With r2SCAN meta-GGA, we obtain for a nearest-neighbor Vac_O–Vac_Zr pair in monoclinic ZrO2 (remark: the host may rearrange around v_O–v_Zr(0)) a metastable (0/-) charge transition level above the VBM of 1.12 eV. With r2SCAN meta-GGA, we obtain for MgZn2F6 (P-31m) (temperature: 600 K) an ω at 50% κph accumulation of 74 1/cm and an ω at 90% κph accumulation of 271 1/cm. With r2SCAN meta-GGA, we obtain for Cs2RbZrOF5 (I4mm) a dNN(Zr–O) of 1.86 angstrom, a dNN(Zr–F) of 2.07 angstrom, a dNN(Rb–F) of 2.68 angstrom and a dNN(Cs–F) of 3.26 angstrom. With HSE06 hybrid DFT, we obtain for SO2 (Aea2) a theoretical minimum direct energy gap of 4.84 eV. With r2SCAN meta-GGA, we obtain for Cu2NiSnS4 (P1) an average Bader charge of Cu of 0.56 e, an average Bader charge of Ni of 0.73 e, an average Bader charge of Sn of 1.51 e and an average Bader charge of S of -0.84 e. Calculations on Sr(001) on V2C(111) (ζ-Fe2N structure) with r²SCAN+rVV10 yield an ideal work of separation (W_sep) of 1.78 J/m^2, a work of adhesion (limited to the metal's work of cohesion) of 0.84 J/m^2, an equilibrium contact angle of 0 ° and an equilibrium interface separation deq of 1.75 angstrom. Calculations on the Ac4Mg7Ge6(100) surface (C2/m) with r2SCAN meta-GGA yield a specific surface energy of 0.79 J/m^2. Calculations on Rb2YScSe4 (P2/m) (under uniaxial strain of +2.4% in the [001] direction) with r2SCAN meta-GGA yield a distance from Sc to its farthest first-shell neighbor of 2.783 angstrom and a mean lateral strain ε_lat of -0.536 %. Calculations on NbCrPt6 (P4/mmm) with r2SCAN meta-GGA yield a Cr spin moment magnitude (with SOC) of 3.43 μ_B and a net spin magnetisation including spin-orbit coupling of 3.68 μB per formula unit. With r2SCAN meta-GGA, we obtain for MgZnGe2O6 (C2/c) (at 600 K) a phonon frequency below which 50% of the heat is carried for a grain size of 100 nm of 75 1/cm and a phonon frequency below which 90% of the heat is carried for a grain size of 100 nm of 307 1/cm. Calculations on MoS2 (P63/mmc) with HSE06+D3 yield a theoretical bandgap energy of 1.23 eV. With r2SCAN meta-GGA, we obtain for Pt3Ga2As (Cmcm) a reflectance at a wavelength of 450 nm of 51 %, a reflectance at a wavelength of 550 nm of 54 %, a reflectance at a wavelength of 633 nm of 57 % and a reflectance at a wavelength of 650 nm of 57 %. With PBEsol+DMFT, we obtain for MnFe2 (Cmcm) a maximum PM-phase persistent d-shell moment of 0.300 μ_B, a highest instantaneous on-site magnetic moment of the d electrons of 2.057 μ_B and a ratio of the quasiparticle effective mass to the band mass of 1.498. With r2SCAN meta-GGA, we obtain for Sc4CS (C2/m) a total magnetic moment per atom of 0.00 μ_B/atom. With r²SCAN+rVV10, we obtain for Ba5InBr5 (C2/m) a Br 4p electron count per atom (filled states) of 5.8 and a Br 4p-band center vs. EF (occupied states) of -5.58 eV. With HSE06 hybrid DFT, we obtain for Ga_i in Ga3AlP4 (P-43m) (remark: further charges may be stable) a (2+/+) charge transition level above the VBM of 0.62 eV, a (2+/+) charge transition level below the CBM of 1.67 eV, a (+/0) charge transition level above the VBM of 2.25 eV and a (+/0) charge transition level below the CBM of 0.04 eV. Calculations on Sc2GaP (Cmcm) with r2SCAN meta-GGA yield a plasma frequency of 3.07 eV, an rms electron group velocity at EF of 3.92 ×10⁵ m/s, a figure of merit ρ0λ of 22.1 ×10⁻¹⁶ Ω m², a smallest intraband plasma frequency of 1.50 eV, a largest principal plasma frequency of 3.87 eV and a resistivity scaling figure of merit ρλ for the best axis of 14.1 ×10⁻¹⁶ Ω m². With r²SCAN and r²SCAN+rVV10, we obtain for In2Te3 (Imm2) a highest polar LO phonon frequency of 197 1/cm. With r²SCAN+U, we obtain for KNaCoO3 (C2/c) a theoretical minimum direct energy gap of 1.07 eV. With r²SCAN+U, we obtain for FrFe2Cl7 (C2/c) a maximum on-site magnetic moment of 3.88 μ_B, a saturation magnetization of 0.00 T and an energy advantage of parallel spin alignment over the best alternative arrangement of -31 meV per magnetic atom. With PBEsol+DMFT, we obtain for Ru2Ir9Co (P4/mmm) ((100) biaxial strain, ε = -1%) a maximum PM-phase persistent d-shell moment of 0.341 μ_B, a highest instantaneous on-site magnetic moment of the d electrons of 1.557 μ_B and a ratio of the quasiparticle effective mass to the band mass of 1.131. With HSE06 hybrid DFT, we obtain for chalcopyrite AgGaSe2 a theoretical minimum direct energy gap of 1.39 eV, a theoretical band gap including spin-orbit coupling of 1.33 eV, a mass per unit volume of 5.54 g/cm³ and an energy relative to the most stable decomposition products of -64 meV/atom. When it is measured, the band gap is 1.77 eV (optical transmission edge), the band gap is 1.79 eV (single crystal, 80 K, optical absorption edge) and the density is 5.84 g/cm³ (chalcopyrite, X-ray). Calculations on Ta5NbW4 (P4/mmm) with r2SCAN meta-GGA yield an average Bader charge of Ta of 0.55 e, an average Bader charge of Nb of 0.12 e and an average Bader charge of W of -0.72 e. With r²SCAN+rVV10, we obtain for a film of tetragonal ZnGa2Se4(100) on hexagonal InN(10-10) a separation work of 0.605 J/m^2, a minimum interfacial distance of 1.89 angstrom and an interface dipole potential step ΔV of 0.703 eV.